{"compound": "AgCuZnSnSe4", "space_group": "I-4", "system": "Al on Sn's site", "method": "r2SCAN+rVV10 with HSE06 band edges", "(0/-) defect level above the top of the valence band [eV]": 0.03, "(0/-) defect level below the bottom of the conduction band [eV]": 0.76}
{"compound": "Ge1 Si1", "space_group": "#115", "method": "HSE", "calculated Eg^dir [eV]": 1.117}
{"compound": "2H-SiC", "space_group": "P63mc", "system": "-1.2% uniaxial strain along [1-100]", "measured": "unstrained SiC (P63mc): volume 10.34 Å³/atom (diffraction)", "method": "LDA", "volume per atom [Å³ per atom]": 10}
{"compound": "Be2 S1 Te1", "space_group": "#122", "system": "at 600 K", "method": "r²SCAN", "50% quantile of the κL-weighted phonon frequency distribution [cm-1]": 58, "90% quantile of the κL-weighted phonon frequency distribution [cm-1]": 126}
{"compound": "Na1 Rb1 S1", "space_group": "#129", "system": "V_S center", "method": "HSE", "remark": "further charges may be stable", "(2+/+) defect level above the top of the valence band [eV]": 1.27, "(2+/+) defect level below the bottom of the conduction band [eV]": 2.20, "(+/0) defect level above the top of the valence band [eV]": 2.48, "(+/0) defect level below the bottom of the conduction band [eV]": 0.99}
{"compound": "ZrTiS6", "space_group": "Pm", "system": "at 600 K", "method": "r2SCAN+rVV10", "50% quantile of the κL-weighted phonon frequency distribution [cm-1]": 58, "90% quantile of the κL-weighted phonon frequency distribution [cm-1]": 156}
{"compound": "Ag1 C4 Ca3 O12", "space_group": "#5", "method": "r²SCAN", "Ag 4d PDOS at EF (states/eV/Ag atom)": 0.59, "Ca 3d PDOS at EF (states/eV/Ca atom)": 0.011, "C 2p PDOS at EF (states/eV/C atom)": 0.001, "O 2p PDOS at EF (states/eV/O atom)": 0.20}
{"compound": "Ba1 Mn1 Sr1 Te3", "space_group": "#62", "method": "r2SCAN+rVV10", "hole eff. mass (c direction) [mₑ]": 1.0, "hole effective mass along a [mₑ]": 1.7, "hole eff. mass (b direction) [mₑ]": 4.5}
{"compound": "C1 Mo2 Pr1 Si2", "space_group": "#123", "system": "-1.5% biaxial strain in the (001) plane", "method": "GGA-PBEsol", "R at 589 nm [%]": 50.58, "index of refraction n for 589 nm light": 3.218, "extinction coefficient k at 589 nm": 2.873, "index of refraction n for 193 nm light": 1.918, "extinction coefficient k at 193 nm": 2.461}
{"compound": "Hg1 Li1 O4 P1", "space_group": "#113", "system": "holes in the valence band", "method": "HSE06 + SOC", "Seebeck coefficient S at T = 900 K and doping concentration 1e+18 cm⁻³ [μV/K]": 810, "Seebeck coefficient S at T = 900 K and doping concentration 1e+19 cm⁻³ [μV/K]": 611, "Seebeck coefficient S at T = 900 K and doping concentration 1e+20 cm⁻³ [μV/K]": 413, "Seebeck coefficient S at T = 900 K and doping concentration 1e+21 cm⁻³ [μV/K]": 214}
{"compound": "O9 Te4", "space_group": "#148", "system": "V_Te center, site 18f at 0.02 0.28 0.58", "method": "HSE", "remark": "further charges may be stable", "(3+/2+) defect level above the top of the valence band [eV]": 0.32, "(3+/2+) defect level below the bottom of the conduction band [eV]": 3.26, "(2+/+) defect level above the top of the valence band [eV]": 1.09, "(2+/+) defect level below the bottom of the conduction band [eV]": 2.48, "(+/0) defect level above the top of the valence band [eV]": 1.23, "(+/0) defect level below the bottom of the conduction band [eV]": 2.34}
{"compound": "KZnBe3F9", "space_group": "P-6c2", "system": "at 300 K", "method": "r²SCAN", "κL [W/(m·K)]": 1.4, "lattice contribution to thermal conductivity in the isotopically pure limit [W/(m·K)]": 1.4, "lattice thermal conductivity of a polycrystal with 100 nm grains [W/(m·K)]": 1.2, "thermal diffusivity α (lattice only) [mm²/s]": 0.56, "volumetric specific heat at constant volume [MJ/(m³ K)]": 2.40, "heat-capacity-weighted anharmonic linewidth-to-frequency ratio in percent": 6.1}
{"compound": "Ag1 Au4 Pd4", "space_group": "#139", "method": "r²SCAN", "heat of formation [eV/atom]": -0.1}
{"compound": "Co1 Ga1 Ni3 Ti2 Zn1", "space_group": "#160", "method": "r²SCAN", "calculated band gap Eg [eV]": 0.0}
{"compound": "F2 Mg2 O3 Se1", "space_group": "#62", "system": "Al_Mg center", "method": "r2SCAN with HSE06 band edges", "E_ZPL (hole capture, initial charge 0) [eV]": 4.60, "reorganization energy for hole capture by the q = 0 defect [eV]": 2.14, "⟨ħω⟩ (h⁺ capture, initial q = 0) [meV]": 49, "Huang–Rhys factor S (lower bound, hole capture, q = 0)": 43.5, "classical activation energy for non-radiative capture of a hole by the defect with charge 0 [eV]": 0.71, "luminescence band maximum for radiative capture of a hole by the defect with charge 0 [eV]": 2.46}
{"compound": "Bi1 O6 Sb1 Sn1", "space_group": "#163", "system": "Al_Sn center", "method": "HSE", "remark": "further charges may be stable", "(0/-) defect level above the top of the valence band [eV]": 0.02, "(0/-) defect level below the bottom of the conduction band [eV]": 3.43}
{"compound": "Ca2 Co1", "space_group": "#12", "method": "r2SCAN+rVV10", "C46 [GPa]": -3.6}
{"compound": "Al1 Pd6 Y12", "space_group": "#204", "method": "r²SCAN", "lightness (L*)": 78, "a*": 3, "CIELAB b*": 1, "CIELAB chroma C*": 3}
{"compound": "Pd3 Sr4 Zn1", "space_group": "#25", "method": "r²SCAN", "number of electrons in occupied 4d states per Pd atom": 9.7, "barycentre of the filled part of the Pd 4d band referenced to the Fermi energy [eV]": -2.65, "number of electrons in occupied 3d states per Zn atom": 10, "barycentre of the filled part of the Zn 3d band referenced to the Fermi energy [eV]": -7.45}
{"compound": "Ga1 P1 Se2 Te2", "space_group": "#1", "method": "HSE", "calculated Eg^dir [eV]": 1.984}
{"compound": "Fe3 O6 Ti1", "space_group": "#1", "method": "r2SCAN+U", "energy above the hull (EAH) [meV atom⁻¹]": 20}
{"compound": "Sr2Zn3As2O2", "space_group": "I4/mmm", "method": "r²SCAN", "electron polaron coupling constant α": 0.961, "electron polaron binding energy [meV]": 30, "electron polaron mass [mₑ]": 0.29, "Fröhlich polaron coupling constant for holes": 1.55, "hole polaron binding energy [meV]": 48}
{"compound": "Al1 Fe1 Hf1", "space_group": "#74", "method": "r²SCAN", "unsigned on-site spin magnetic moment (Hf, w/ SOC) [μ_B]": 0.41, "unsigned on-site spin magnetic moment (Fe, w/ SOC) [μ_B]": 2.30, "total spin mag. moment incl. SO coupling [μB per formula unit]": 1.42}
{"compound": "Ba1 Bi2 O4", "space_group": "#63", "method": "GGA-PBEsol", "ρ [g/cc]": 8.602, "mean nearest-neighbor separation [Å]": 2.378, "a [Å]": 3.524, "b [Å]": 11.69, "lattice constant c [Å]": 11.61, "Bi-site bond length averaged over the 6 nearest neighbours [Å]": 2.414}